Calculated properties

- Ti₂NbAl₅ [I4/mmm, #139]: r²SCAN elastic constant C33 214.8 GPa, elastic constant C44 115.1 GPa, Poisson's ratio (Hill average) 0.230, longitudinal speed of sound in a polycrystal 7.529 km/s, transverse speed of sound in a polycrystal 4.459 km/s, elastic Debye temperature 585.4 K
- CaSc₄Se₄I₂ [P3̄m1, #164]: r²SCAN+rVV10, from the optical spectrum plasma energy of the free electrons 2.46 eV
- SrMn₅Br₁₂ [C2/m, #12]: r²SCAN+U+rVV10 (remark: the magnetic order is undecided) largest atomic moment 4.59 μB, magnetisation 0.11 T, lead of parallel spins over the best other order -1 meV per magnetic atom
- CaFe₆Ge₆ [P6/mmm, #191]: r²SCAN log moment slope with log volume 0.86, hydrostatic bulk modulus 120 GPa
- SmPO4 [P6422]: r²SCAN vibrational free energy (50 K) 87 meV/atom, vibrational free energy (100 K) 85 meV/atom, vibrational free energy (200 K) 76 meV/atom, vibrational free energy (298 K) 61 meV/atom, vibrational free energy (600 K) -19 meV/atom, vibrational free energy (1000 K) -177 meV/atom
- β-Al₀.₂₅Ga₁.₇₅O₃/β-Al₁.₂₅Ga₀.₇₅O₃ heterojunction (substrate: β-Al₀.₂₅Ga₁.₇₅O₃(010)): a dielectric-dependent hybrid+SOC (remark: this method failed a lab check: barrier for holes) hole barrier from the first layer into the second 0.103 eV
- Na4Fe2O5 [P21/c]: HSE calculated least direct gap 3.97 eV
- K₃PdRh₃O₈ [R3̄m, #166]: r²SCAN calculated band gap 0.80 eV
- Tl₂NiCrF₆ [I4/mmm, #139]: r²SCAN+U largest spin moment within a sphere 3.12 μB
- SrCu6Ga6 [Immm]: r²SCAN field gradient Vzz (Sr) -2.21 ×10²¹ V/m², field gradient's asymmetry (Sr) 0.54, quadrupole coupling size (Sr) 16.3 MHz, highest NQR line (Sr) 2.65 MHz
- SrLa2Ge6 [P6/mmm]: r²SCAN interband ε2 (3 eV) 9.5, interband ε2 (5 eV) 6.8
- K₂(N₃)Cl [P4/mbm, #127]: r²SCAN shifted to the HSE06 gap refractive index at long wavelengths 1.68, electronic permittivity 2.83, refractive index at 589 nm 1.71, birefringence at long wavelengths 0.240, birefringence at 589 nm 0.266, Abbe number 31
- amorphous Te-Se-Sb (39 at.% Se and 12 at.% Sb, balance Te): r²SCAN+rVV10 (remark: a learned potential made the glass; its conductivities tend to be high) Cahill-Pohl minimum thermal conductivity at 300 K 0.23 W/(m K), Cahill-Pohl minimum thermal conductivity at high temperature 0.24 W/(m K), longitudinal speed of sound 2.13 km/s, transverse speed of sound 1.14 km/s
- Cs₂NaErF₆ double perovskite: r²SCAN shifted to the HSE06 gap onset of direct absorption at 10 per μm 10.11 eV, direct absorption at 589 nm 0.00 per μm, efficiency of an ideal solar cell 0.5 μm thick by direct absorption 0.0 %
- La₂Si₂O₇ (lanthanum pyrosilicate) [C2/m, #12]: r²SCAN volume 14.7 Å³/atom [experiment: La2Si2O7 (P-1): volume = 13.17 Å³/atom (diffraction)]
- Nb₃Ta₂W₃ [Immm, #71]: HISS volume 17.0 Å³/atom